We ran DFT-r2SCAN on La2Zn15Al2 (R-3m) and found that its average Bader volume of La is 22.2 Å3, its average Bader volume of Zn is 15.8 Å3 and its average Bader volume of Al is 14.8 Å3.

We ran DFT-r2SCAN on Ru2Ta3 (#123) and found that its Curie temperature T_C is 161 K, its mean-field transition temperature T_MF is 236 K, its θ_CW is 236 K and its magnon band width is 283 meV.

We ran r2SCAN+rVV10 on Ba2InGaSe5 (Cmc21) (at 300 K) and found that its frequency at 50% cumulative lattice thermal conductivity for 100 nm grains is 47 cm⁻¹ and its frequency at 90% cumulative lattice thermal conductivity for 100 nm grains is 125 cm⁻¹.

We ran r2SCAN+rVV10 with HSE06 band edges on O_{As} in Mg5Rb2As4 (#63) (frac. coords [0, 0.27, 0.1], Wyckoff symbol 8f) and found that its zero-phonon line (ZPL) for hole capture at q = 0 is 1.46 eV, its E_rel (h⁺ capture at q = 0) is 0.43 eV, its mean phonon energy of the q → q + 1 hole-capture transition with q = 0 is 34 meV, its lower-bound estimate of the Huang–Rhys parameter S for hole trapping in charge state 0 is 12.6, its classical barrier height E_b for nonradiative h⁺ capture at q = 0 is 0.62 eV and its photoluminescence peak energy for radiative recombination of a valence-band hole with the defect in charge state 0 is 1.03 eV.

When As_{Ta} in B-tantalum pentoxide is calculated with r2SCAN with HSE06 band edges, the zero-phonon line (ZPL) for hole capture at q = -2 is 2.61 eV, the E_rel (h⁺ capture at q = -2) is 0.86 eV, the mean phonon energy of the q → q + 1 hole-capture transition with q = -2 is 78 meV, the lower-bound estimate of the Huang–Rhys parameter S for hole trapping in charge state -2 is 11.1, the classical barrier height E_b for nonradiative h⁺ capture at q = -2 is 0.88 eV and the photoluminescence peak energy for radiative recombination of a valence-band hole with the defect in charge state -2 is 1.75 eV.

We ran SevenNet-0 (machine-learned potential) on InCo2Zn (#123) (remark: doubtful: it relaxed to a cell whose proportions differ from the given one's by over 8%) and found that its lowest ω_opt(Γ) (< 0 if imaginary) is 74.40 cm⁻¹.

In the lab, unstrained YN (Fm-3m) shows a smallest direct gap of 1.45 eV (powder, optical absorption edge). When yttrium nitride (#194) (strained +3% in shear between [1-100] and [11-20]) is calculated with TASK, the calculated E_g^dir is 1.995 eV.

When Cm(CO3)F (#189) is calculated with DFT-r2SCAN, the electron DOS mass m_de is 24 m0, the conduction band effective density of states N_c at 300 K is 3e+21 cm⁻³, the separation between the lowest conduction band and the next one of the same spin is 0.00 eV, the effective mass of holes is 3.9 m0, the hole density-of-states effective mass is 16 m0 and the effective density of states in the valence band at 300 K is 1.7e+21 cm⁻³.

We ran DFT-PBEsol on Al substituting for Ge (site 2 of 3) in Ge2Si (C2221) (1 in 32) and found that its energy of substitution is 0.6 eV.

When InZnPt2Sr (#119) is calculated with DFT-r2SCAN, the unscreened intraband plasma energy is 5.70 eV, the smallest principal Drude plasma energy ħω_p is 5.63 eV, the energy of the lowest plasmon mode is 11.78 eV, the Q_LSP (−ε′/ε″) at 633 nm is 0.24, the fraction of incident sunlight absorbed by an opaque specimen is 37 % and the VLT (10 nm film) is 35 %.

We ran HSE06 with spin–orbit coupling on the In0.125Al0.875As0.9375Sb0.0625–In0.0625Ga0.9375As0.5625Sb0.4375 heterointerface grown on InP(001) and found that its conduction band offset E_c(second layer) − E_c(first layer) is -0.301 eV, its valence band offset E_v(first layer) − E_v(second layer) is -0.678 eV, its calculated bandgap of the first layer is 1.627 eV and its calculated bandgap of the second layer is 0.648 eV.

When InRhMg3 (#63) is calculated with DFT-r2SCAN, the unscreened intraband plasma energy is 4.43 eV, the smallest principal Drude plasma energy ħω_p is 3.60 eV, the energy of the lowest plasmon mode is 12.30 eV, the Q_LSP (−ε′/ε″) at 633 nm is 0.41, the fraction of incident sunlight absorbed by an opaque specimen is 37 % and the VLT (10 nm film) is 28 %.

When Ru5CrZr6 (#71) is calculated with DFT-r2SCAN, the net magnetization is 0.2 μB/atom.

We ran DFT-r2SCAN on MoAuN (#162) and found that its mean atomic volume is 13 Å3/atom.

We ran r2SCAN with HSE06 band edges on K_{i} in K3CO3F (#167) (remark: further charges may be stable) and found that its (0/+) donor level above the valence band is 5.04 eV and its (0/+) donor level below the conduction band is 0.84 eV.

We ran DFT-r2SCAN on Au2YLa2 (#127) and found that its calculated energy band gap is 0.0 eV.

When Pb3SbCl3 (#11) is calculated with r2SCAN+rVV10, the E above hull is 58 meV/atom, the cohesive energy (E_coh) is 3.19 eV atom⁻¹, the crystal density is 6.23 g/cm3 and the heat of formation with spin-orbit effects included is -0.816 eV atom⁻¹.

When interstitial Ag in MgO (Fm-3m) (in the growth that favours it most) is calculated with r2SCAN with HSE06 band edges, the formation energy in the +3 charge state with the Fermi level at the valence band maximum is 5.08 eV, the formation energy in the +2 charge state with the Fermi level at the valence band maximum is 5.53 eV, the formation energy in the +1 charge state with the Fermi level at the valence band maximum is 6.68 eV, the formation energy in the 0 charge state with the Fermi level at the valence band maximum is 12.33 eV and the formation energy in the -1 charge state with the Fermi level at the valence band maximum is 18.63 eV.

When FeCrTeO6 (P42nm) is calculated with r2SCAN+U, the mean atomic volume is 11 Å3/atom.

We ran DFT-r2SCAN on Cs2PbTa6Cl18 (R-3) and found that its EFG tensor eigenvalue V_zz for Ta is -19.2 ×10²¹ V/m², its η of the EFG at Ta is 0.01, its absolute value of the nuclear quadrupole coupling constant of tantalum is 1475 MHz and its position of the highest-frequency peak in the tantalum NQR spectrum is 316 MHz.

We ran DFT-HSE06 on BaClBr (#129) and found that its calculated E_g^dir is 5.975 eV.

When ReCs3O5 (#63) is calculated with DFT-r2SCAN, the bulk modulus B is 32 GPa.

We ran r2SCAN+SOC on B2AsN (#160) and found that its D(E) averaged from about 0.2 eV below to about 0.2 eV above E_F is 0.036 states/eV per atom.

We ran r2SCAN+U shifted to the HSE06 gap on hexagonal holmium manganite (#185) and found that its refractive index perpendicular to the c axis at 589 nm is 2.16 and its refractive index n_c at 589 nm is 2.21.

We ran SevenNet-l3i5+D3(BJ) (machine-learned potential) on ZnGa2GeO6 (R3) (on the lattice of ZnIn2GeO6) and found that its Hill-averaged shear modulus G_H is 37.84 GPa, its E_VRH is 81.07 GPa, its C11 is 171.8 GPa, its C12 is 65.77 GPa, its C13 is -35.08 GPa and its C33 is 51.11 GPa.

When AlNbTi (#194) is calculated with DFT-PBEsol, the lowest ω_opt(Γ) (< 0 if imaginary) is 116.6 cm⁻¹.

In experiments on BeLiSb (P63mc), the volume is 16.78 Å³/atom (diffraction). We ran DFT-r2SCAN on BeLiSb (#186) and found that its mean atomic volume is 17 Å3/atom.

We ran r2SCAN+rVV10 shifted to the HSE06 gap on PaSr2Rb3S6 (#12) and found that its direct absorption edge (α = 1 μm⁻¹) is 3.73 eV, its calculated offset of the absorption onset above the band gap is 0.27 eV, its direct absorption edge (α = 10 μm⁻¹) is 3.79 eV, its α_dir(589 nm) is 0.00 per μm and its limiting efficiency of a 0.5-micrometre-thick solar cell based on the direct absorption spectrum is 0.8 %.

We ran r2SCAN+rVV10 on AuSr2As (#225) and found that its single-crystal elastic constant C11 is 108 GPa, its single-crystal elastic constant C12 is 19.7 GPa and its single-crystal elastic constant C44 is 23.5 GPa.

We ran DFT-HSE06 on I on O's site in amorphous Ga2O3 (remark: this method missed its lab check; a learned potential made the glass; only 2 of 6 sites gave a value) and found that its σ[ε_vert(0→+1) − E_VBM] over sites is 0.09 eV.

We ran DFT-PBEsol on CuNi2Y6 (#71) and found that its crystal density is 5.69 g/cm3, its formation energy ΔE_cp relative to the most competing phases is 26 meV/atom and its DOS at E_F is 0.92 per eV per atom.

We ran r2SCAN with spin–orbit coupling on ZnCu2SiTeS3 (#8) and found that its valence-band spin splitting is 7 meV, its SOC-induced conduction-band spin splitting is 0.00 meV and its conduction-band spin-splitting coefficient α is 0.22 eV Å.